| compound | volume of the unit cell [Å³], measured |
|---|---|
| MoS2 (hexagonal, P63/mmc, 6 atoms per cell) | 106.3 |
| C12H16Cl2N2Si (P-1, Z = 1, 173 K, diffraction) | 342.9 |
| C6ON4 (P21/c, Z = 4, 100 K, diffraction) | 653.7 |
| Mg5Pd2 (P63/mmc, 28 atoms per cell, diffraction) | 528 |
| LiCa9CoP7O28 (R3c, hexagonal axes, Z = 6, diffraction) | 3427 |
| BiCd2VO6 (Cmc21, 40 atoms per cell, diffraction) | 559.2 |
| MnNi2Sb (Fm-3m, Z = 4, diffraction) | 216 |
| V3Sn (Pm-3n, Z = 2, diffraction) | 121.9 |
| U6Mn (D2c, I4/mcm, Z = 4) | 558.8 |
| LaCoO3 (trigonal perovskite, R-3c, hexagonal axes, Z = 6) | 336.1 |
| NbGe2 (P6222, Z = 3, X-ray diffraction) | 144.8 |
| Cu2CdSnTe4 (stannite, I-42m, Z = 2, 300 K) | 470.8 |
| Ta2Co4O9 (Nb2Mn4O9 type, P-3c1, 30 atoms per cell) | 329.5 |
| Gd3Ni13B2 (P6/mmm, Z = 1, 298 K) | 233.3 |
| U3Ni3Sn4 (Y3Au3Sb4 type, I-43d, Z = 4, single crystal, 298 K, single-crystal X-ray diffraction) | 818 |
| NaSbMoO5 (P21/c, Z = 4, diffraction) | 511.1 |
| C5H4FO (P-1, 44 atoms per cell, 218 K, diffraction) | 412.4 |
| Sr(AlSi)2 (P-3m1, 5 atoms per cell, single crystal, 90 K, single-crystal diffraction) | 112.3 |
| CeVO4 (zircon, I41/amd, Z = 4, powder XRD) | 354.9 |
| V2Zr (C15, Fd-3m, Z = 8) | 411.7 |
| LaBiPt (F-43m, Z = 4) | 318.6 |
| K2MnF6 (cubic, K2PtCl6 type, Fm-3m, Z = 4, X-ray diffraction) | 567.7 |
| Pu2C3 (D5c, I-43d, 40 atoms per cell) | 537.8 |
| Cs2AgErCl6 (elpasolite (cubic K2NaAlF6 type), Fm-3m, 40 atoms per cell, powder X-ray diffraction) | 1219 |